At the r²SCAN level, Mn3Co4Al [Im-3m] shows a crystal density of 7.79 g/cm³, a decomposition energy ΔEd (compound minus competing phases) of 41 meV per atom, a cohesive energy of the solid of 4.26 eV per atom and a DOS at the Fermi level of 0.51 per eV per atom.
According to r2SCAN+rVV10, Pd2AuTe4 [C2/m] (remark: metallic, and in good metals electrons carry most of the heat) has a B/G ratio of 4.20, a vl of 3.28 km/s, a transverse elastic wave velocity vt of 1.39 km/s, an average elastic wave velocity vm of 1.58 km/s, a Debye temperature (ΘD) of 162 K and a glass limit of κ_lat of 0.40 W/mK.
At the r2SCAN shifted to the HSE06 gap+SOC level, BiSbS3 [Pnma] shows a calculated E_onset − Eg of 0.12 eV, a threshold energy for direct absorption of 10 per micrometer of 2.01 eV, a direct optical absorption coefficient α at λ = 589 nm of 13 per μm and a theoretical maximum power conversion efficiency of a 0.5 μm thick solar cell from direct absorption of 29.1 %.
According to r2SCAN+U, FeScIrO6 [P-31c] has an electron band mass of 0.99 m_0.
At the GGA-PBEsol level, monoclinic double perovskite Sr2YNbO6 shows a cell volume per atom of 14 Å³ per atom. As measured, it has a volume of 14.05 Å³/atom (293 K, diffraction).
At the r²SCAN level, V2CoPt8 [C2/m] shows a V 3d contribution to N(EF) in states per eV per V atom of 1.23, a Co 3d contribution to N(EF) in states per eV per Co atom of 1.12 and a Pt 5d contribution to N(EF) in states per eV per Pt atom of 0.52.
According to r²SCAN, Zn(NO3)2 [R-3] has a splitting of the top two valence bands of 0.00 eV.
According to r²SCAN, Ca2RuAl3 [P63/mmc] has a bare intraband plasma frequency ħω_p of 3.09 eV, an unscreened plasma energy (minimum over polarisation directions) of 2.89 eV, a lowest plasmon energy of 14.60 eV, a total solar absorptance of an opaque surface of 44 %, a T_vis of a 10 nm film of 21 % and a hyperbolic spectral bandwidth Δ(ħω) of 0.00 eV.
According to r²SCAN, Ta2Nb3Fe [Cmmm] has a calculated band gap of 0.0 eV.
According to GGA-PBEsol, a neutral Co antisite on the As site in CoAsO4 [Pnc2] (supercell of 48 atoms) has a net μ_spin per cell of 1.999 μ_B and a largest single-site spin moment (m_max) of 0.342 μ_B.
At the GGA-PBEsol level, LuBi [Pm-3m] shows a near-Fermi-level density of states (DOS, window half-width ≈ 0.2 eV) of 0.920 states/eV per atom.
According to r²SCAN, a neutral vacant P site in CrP4 [C2/c] (Wyckoff position 8f (0.23, 0.27, 0.81), in the P-rich limit) has a formation energy before relaxation of 2.50 eV and a net moment change of 3 μ_B.
At the HSE06+SOC level, GaGeS [R-3m] shows a Seebeck tensor component Saa at 600 K without doping of -12 μV K⁻¹, a Seebeck tensor component Saa at 900 K without doping of -22 μV K⁻¹, a c-axis Seebeck coefficient αc (undoped, T = 600 K) of -675 μV K⁻¹ and a c-axis Seebeck coefficient αc (undoped, T = 900 K) of -490 μV K⁻¹.
According to r²SCAN, Y3Mn2Ga9 [Immm] has a Fermi-level density of states of 0.29 per eV per atom.
According to HSE06, an interstitial H atom in Ba2BN2F [Pnma] has a trap level Et − Ev (+/-) of 2.29 eV and a trap depth Ec − Et (+/-) of 1.40 eV.
At the r2SCAN+U+rVV10 level, FeSi2O6 [C2/c] shows a layer thickness d (between outermost atomic centres) of 6.65 Å, a repeat distance per layer in the bulk of 9.16 Å and a shortest interlayer contact of 2.85 Å.
At the r²SCAN level, Ni3CuGa2 [P4/mmm] shows a hyperbolic spectral bandwidth Δ(ħω) of 0.00 eV and a mean imaginary dielectric constant ε₂ due to interband transitions at wavelengths of 800 to 2500 nm of 27.
At the r2SCAN+U level, LaNiTeO6 [C2] shows a shear elastic modulus of 55.5 GPa, a tensile modulus of 147 GPa, a Poisson ratio (ν) of 0.33, a crystal density of 5.90 g/cm³, a B of 139 GPa and an AU of 0.98.
According to MACE-MPA-0+D3(BJ) (machine-learned potential), Cd4SnTe5 [Imm2] (remark: doubtful: it relaxed to a cell whose proportions differ from the given one's by over 8%) has a cell volume per atom of 37 Å³ per atom.
According to r²SCAN, La2Mg6Zn3 [P-62m] has a bare intraband plasma frequency ħω_p of 3.53 eV, an unscreened plasma energy (minimum over polarisation directions) of 2.83 eV, a lowest plasmon energy of 11.23 eV, a −Re(ε)/Im(ε) at a wavelength of 633 nm of 0.67, a total solar absorptance of an opaque surface of 31 % and a T_vis of a 10 nm film of 30 %.
At the r2SCAN+rVV10 level, C12H13N3S [P-1] shows a DOS effective mass md* of the conduction band of 7.8 m_0, an effective density of states for electrons at room temperature of 5.5e+20 cm^-3, an energy separation to the next conduction band of 0.05 eV, a valence-band hole effective mass of 15 m_0, an effective hole mass for density of states calculations of 13 m_0 and an effective density of states for holes at room temperature of 1.2e+21 cm^-3.
At the r2SCAN with HSE06 band edges level, interstitial Cl in Ba5Re3O15Cl [P63cm] shows a zero-phonon transition energy for electron capture by the q = 0 defect of 2.16 eV, a structural relaxation energy after a defect of charge 0 captures an electron of 1.04 eV, an average vibrational quantum for electron capture by a centre of charge 0 of 31 meV, a lower-bound estimate of the Huang–Rhys parameter S for electron trapping in charge state 0 of 34.1, a classical nonradiative multiphonon (NMP) barrier for electron capture in charge state 0 of 0.30 eV and a free-to-bound emission peak (radiative electron capture, initial q = 0) of 1.11 eV.
At the GGA-PBEsol level, Hf2Pt2ZnHg [C2/m] (-0.8% biaxial strain in the (001) plane) shows a cell volume per atom of 17 Å³ per atom.
According to r2SCAN+rVV10, monolayer WS2 on Sn(101) has a work of separation without relaxation of 0.370 J/m², an interfacial spacing of 3.24 Å, a WF of the contact of 4.12 eV and a ΔE_vac on adding the sheet of 0.232 eV.